Calculations on the (1 0 0) facet of tetragonal HfSnZr in No. 129 (4.1 Å film) with PBEsol yield a density of states within about 0.2 eV of the Fermi level of 1.352 states/eV per atom.

With optPBE-vdW, we obtain for hexagonal AuGaNiPd3 in No. 187 a formation energy of -0.17 eV/atom.

Calculations on orthorhombic Co4Pd9Ti11 in No. 65 with r²SCAN yield a net magnetic moment of 0.09 μB/atom.

Calculations on P4/mmm MnAl(001) on Fd-3m MgAl2O4(100) with r²SCAN+rVV10 yield a shortest distance across of 1.78 Å.

With r²SCAN with spin–orbit coupling, we obtain for triclinic C12H21NO2 in No. 2 a valence spin splitting of 0.00 meV, a valence spin splitting coefficient α of 0.00 eV Å, a conduction spin splitting of 0.00 meV and a conduction spin splitting coefficient α of 0.00 eV Å.

Calculations on rhombohedral Cu7Mg2Y3 in No. 166 with r²SCAN yield an interband ε2 (3 eV) of 6.5 and an interband ε2 (5 eV) of 7.5.

Calculations on the (116) surface of Al4Si3O12 in I-42d with r²SCAN yield a surface energy of 1.67 J/m2.

With r²SCAN, we obtain for tetragonal CuMg8 in No. 139 a mean Bader basin volume (Mg) of 18.1 Å³ and a mean Bader basin volume (Cu) of 40.1 Å³.

With r²SCAN, we obtain for cubic Ag7Mg in No. 225 a permittivity at 633 nm (ε1) of -17 and a permittivity at 633 nm (ε2) of 2.1.

With r²SCAN, we obtain for BaMg2Sb2 in P-3m1 a volume of 32.6 Å³/atom. In the lab, it shows a volume of 31.92 Å³/atom (diffraction).

Calculations on triclinic B2F8H6N2 in No. 2 with r²SCAN with spin–orbit coupling yield a valence spin splitting of 0.00 meV, a valence spin splitting coefficient α of 0.00 eV Å, a conduction spin splitting of 0.00 meV and a conduction spin splitting coefficient α of 0.00 eV Å.

With r²SCAN, we obtain for orthorhombic MnVZr in No. 38 a states at the Fermi level per eV per atom of its element (Zr 4d) of 0.92, a states at the Fermi level per eV per atom of its element (V 3d) of 0.86 and a states at the Fermi level per eV per atom of its element (Mn 3d) of 0.65.

With r²SCAN+rVV10, we obtain for orthorhombic HgTe2Zn in No. 31 a field gradient Vzz (Zn) of -0.42 ×10²¹ V/m², a field gradient's asymmetry (Zn) of 0.33, a quadrupole coupling size (Zn) of 1.25 MHz and a highest NQR line (Zn) of 0.367 MHz.

With r²SCAN, we obtain for tetragonal Pd14TiZr in No. 123 an absorption of a small sphere in water (400 to 700 nm) of 12 μm²/μm³ and an absorption of a small sphere in water (700 to 1350 nm) of 4.2 μm²/μm³.

With r²SCAN, we obtain for tetragonal AuIrTi2 in No. 123 a states at the Fermi level per eV per atom of its element (Ti 3d) of 1.22, a states at the Fermi level per eV per atom of its element (Ir 5d) of 0.26 and a states at the Fermi level per eV per atom of its element (Au 5d) of 0.13.

Calculations on monoclinic Li2HPO3·H2O in No. 14 with r²SCAN+rVV10 yield an electron mass within layers of 2.0 m_e, an electron density of states mass of 2.0 m_e, an effective density of conduction states at 300 K of 7e+19 per cm³, a distance to the next conduction band of 0.00 eV, a hole mass of 3.8 m_e and a hole mass within layers of 9.8 m_e.

Calculations on monoclinic AsMo2P3 in No. 8 with HSE06 yield a calculated band gap of 0.00 eV.

Calculations on a random alloy of MgTa1.786Bi0.214O6 in P42/mnm with r²SCAN yield a mixing energy of 6.8 meV/atom, an interaction parameter of 0.318 eV per shared site, a density of 7.81 g/cm³ and a volume above Vegard's law of 0.1 %.

With HSE06+BSE, we obtain for tetragonal germanium(IV) bromide (GeBr4) in No. 121 (at 6 GPa) a binding energy of the lowest direct exciton of 0.727 eV, an energy of the lowest bright exciton of 3.248 eV and a refractive index at 589 nm with excitons of 2.240.

Calculations on MgVF6 in Cm with PBEsol yield a net magnetic moment of 0.12 μB/atom.

With PBEsol, we obtain for tetragonal GaHfZr4 in No. 123 an elastic constant C33 of 135.9 GPa, an elastic constant C44 of 47.91 GPa, a Drude plasma energy (mean over directions) of 4.329 eV, a Drude plasma energy (in the basal plane) of 4.844 eV, a resistivity times mean free path, ρλ (mean over directions) of 10.63 10⁻¹⁶ Ω m² and a resistivity times mean free path, ρλ (in the basal plane) of 8.271 10⁻¹⁶ Ω m².

Calculations on cubic BaGaIrTi in No. 216 with PBEsol yield a formation energy of 0.12 eV/atom.

Calculations on trigonal SSeZr in No. 156 (temperature: 300) with HSE06+D3 yield a lattice thermal conductivity in its best direction at 300 K by the Boltzmann equation in HSE06 of 13.76 W/(m K), a mean lattice thermal conductivity with one isotope of each element at 300 K by the Boltzmann equation in HSE06 of 10.87 W/(m K), a share of the heat-carrying phonons' scattering that is by four-phonon collisions at 300 K by the Boltzmann equation in HSE06 of 6.0 %, a free path beyond which half of the heat is carried at 300 K by the Boltzmann equation in HSE06 of 58.4 nm, a lattice thermal conductivity along a at 300 K by the Boltzmann equation in HSE06 of 13.76 W/(m K) and a lattice thermal conductivity along b at 300 K by the Boltzmann equation in HSE06 of 13.76 W/(m K).

Calculations on Tutton salt Tl2Cu(SeO4)2·6H2O with r²SCAN+U yield an other spins edge below the valence band top of 0.18 eV and an other spins edge above the conduction band bottom of 1.74 eV.